Calculated properties

| Compound | Symmetry | Case | Theory | Result | measured |
|---|---|---|---|---|---|
| LaCrTeO$_{6}$ | No. 163 | - | r2SCAN+U shifted to the HSE06 gap | onset of direct absorption at 1 per μm 4.74 eV; calculated onset above band gap 0.24 eV; onset of direct absorption at 10 per μm 5.08 eV; direct absorption at 589 nm 0.00 per μm; efficiency of an ideal solar cell 0.5 μm thick by direct absorption 0.0 % | - |
| Rb$_{3}$ReH$_{8}$ | No. 121 | - | r2SCAN meta-GGA | field gradient Vzz (Re) 15.3 ×10²¹ V/m²; field gradient's asymmetry (Re) 0.00; quadrupole coupling size (Re) 715 MHz; highest NQR line (Re) 215 MHz | - |
| Ta4AuC2S | P-6m2 | - | r2SCAN meta-GGA | field gradient's asymmetry (C) 0.00; field gradient Vzz (S) 4.78 ×10²¹ V/m²; field gradient's asymmetry (S) 0.00; quadrupole coupling size (S) 8.02 MHz; highest NQR line (S) 4.01 MHz | - |
| HfNi$_{2}$Si$_{2}$ | No. 139 | Bi replacing Ni, with 10% bismuth | r2SCAN meta-GGA | lattice constant a 3.772 Å; lattice constant c 9.894 Å; mean distance from the doped site to its 4 nearest neighbours 2.600 Å; change in volume per atom 5.503 % | - |
| Al2Si2O7 | C2/c | interstitial H | r2SCAN with HSE06 band edges | transition level above valence band (+1/-1) 4.99 eV; transition level below conduction band (+1/-1) 2.20 eV | - |
| Y$_{3}$IrAu$_{2}$Zn$_{3}$ | No. 189 | - | r2SCAN meta-GGA | unscreened plasma energy of free electrons 3.93 eV; least unscreened plasma energy over polarisations 3.34 eV; lowest plasmon 13.58 eV; plasmonic quality −ε1/ε2 at 633 nm 0.48; sunlight absorbed by an opaque piece 37 %; daylight through a 10 nm film 33 % | - |
| WNi$_{12}$Zn$_{3}$ | No. 123 | - | r2SCAN meta-GGA | volume 11 Å³/atom | - |
| WMo | Fd-3m | - | Eliashberg theory (on r2SCAN's linear response, with PBEsol's spin-orbit correction) | Sommerfeld coefficient γ in r2SCAN, with any correction for spin-orbit coupling 2.50 mJ/(mol K²); superconducting temperature by anisotropic Eliashberg theory in r2SCAN, with any correction for spin-orbit coupling 0.0 K; electron-phonon coupling λ 0.29; superconducting temperature by isotropic Eliashberg theory in r2SCAN, with any correction for spin-orbit coupling 0.0 K; product of λ and the phonons' mean square energy in r2SCAN, with any correction for spin-orbit coupling 155 meV²; logarithmic mean energy of the phonons that couple 21.4 meV | - |
| Ru5AlGe4 | P4/mmm | - | r2SCAN meta-GGA | field gradient Vzz (Al) 0.51 ×10²¹ V/m²; field gradient's asymmetry (Al) 0.00; quadrupole coupling size (Al) 1.82 MHz; highest NQR line (Al) 0.547 MHz | - |
| CePO$_{4}$ | No. 14 | - | DFT-LDA | bulk modulus 128 GPa | bulk modulus 121 GPa (polycrystal) |
| antifluorite Mg$_{2}$Ge (111) | - | outermost layer Mg, subsurface Ge | r2SCAN meta-GGA | outer atoms move out from slab middle (Mg) -0.19 Å | - |
| Mn$_{2}$(AsO$_{4}$)(OH) | No. 58 | calculated at 300 K | r2SCAN+U | lattice thermal conductivity (a) 2.0 W/(m K); lattice thermal conductivity (b) 3.0 W/(m K) | - |